Computed values

We ran DFT-PBEsol on delafossite CuAlO2 (R-3m) (+1.5% uniaxial strain along [11-20]) and found that its me* is 0.68 m_e.

When PbPtSe (Pca21) is calculated with r2SCAN+rVV10, the mass density is 12.20 g/cc, the energy above the convex hull of competing phases is 11 meV atom⁻¹, the crystal binding energy relative to isolated atoms is 4.42 eV atom⁻¹ and the N(EF) is 0.10 per eV per atom.

When B20 PdAl is calculated with DFT-PBEsol, the cell length a is 4.850 angstrom, the mass density is 7.764 g/cc and the average nearest-neighbor distance ⟨dNN⟩ is 2.547 angstrom. In experiments on it, a = 4.867 Å (FeSi type (B20), high-temperature phase). In experiments on PdAl (rhombohedral, R-3), the density is 7.75 g/cm³ (298 K, X-ray density, X-ray diffraction).

When Tl2CdCl4 (I4/mmm) is calculated with DFT-PBEsol, the hole effective mass mh* harmonically averaged over directions is 0.685 m_e.

When Sr2Mg2Zn (Immm) is calculated with DFT (r2SCAN), the ΔEf is -0.06 eV atom⁻¹.

When ZrBe2 (P63/mmc) is calculated with PBEsol with the coupling to phonons, the Sommerfeld coefficient is 2.33 mJ/(mol K²).

We ran DFT (r2SCAN) on CsCl-type MgAg and found that its bulk modulus B0 is 70 GPa. Experimentally, it has a bulk modulus of 66 GPa.

When Na2LiBiO4 (P2/c) is calculated with DFT (r2SCAN), the ΔEf is -1.57 eV atom⁻¹.

We ran optB86b-vdW on PbI4 (lead tetraiodide) (I-42m) and found that its magnetic moment per atom is 0.00 μ_B/atom.

When Mg2Pd4PbSi (R-3m) is calculated with DFT (r2SCAN), the width of the hyperbolic energy window is 0.00 eV, the chroma C* is 11, the CIELAB lightness is 71, the CIELAB red–green component is 11, the b* is 3 and the smallest principal value of ħω_p is 5.64 eV.

When MnAs (manganese arsenide) (P63/mmc) is calculated with DFT (r2SCAN), the mass density is 5.03 g/cc, the energy above the convex hull of competing phases is 136 meV atom⁻¹, the crystal binding energy relative to isolated atoms is 3.36 eV atom⁻¹ and the N(EF) is 0.25 per eV per atom. Measurements on MnAs (phase not stated) find a density of 6.18 g/cm³ (hexagonal).

When Cs2BeGeSe4 (Fddd) is calculated with r2SCAN+rVV10, the volume per atom is 31.9 Å³ per atom.

We ran VASP (PBEsol) on GaSe, doped with 10^18.25 cm⁻³ P, grown at 650 °C with anion share 1 and found that its log10 of the free hole concentration p in cm⁻³ is 17.82, its log10(compensating charge concentration [cm^-3]) is 15.42 and its chemical-potential supersaturation is 0.156 eV.

We ran VASP (PBEsol with hybrid band edges) on WS2 grown in a hydrogen ambient (10^−4 bar, 600 °C, anion share 1) with Ta at a doping level of 10^20.7 cm⁻³ and given a post-growth anneal at 600 °C (remark: hydrogen from H2 or its compound with the anion, whichever gives it the lower chemical potential) and found that its log10 of the free hole concentration p in cm⁻³ is 20.70, its acceptor level EA is 0.203 eV and its chemical-potential supersaturation is 0.601 eV.

When YAl2Ge2 (P-3m1) is calculated with DFT (r2SCAN), the volume per atom is 20.7 Å³ per atom. In the lab, it shows a volume of 20.52 Å³/atom (diffraction).

When SrBiO3 (R3) is calculated with DFT (r2SCAN), the magnetic moment per atom is 0.00 μ_B/atom.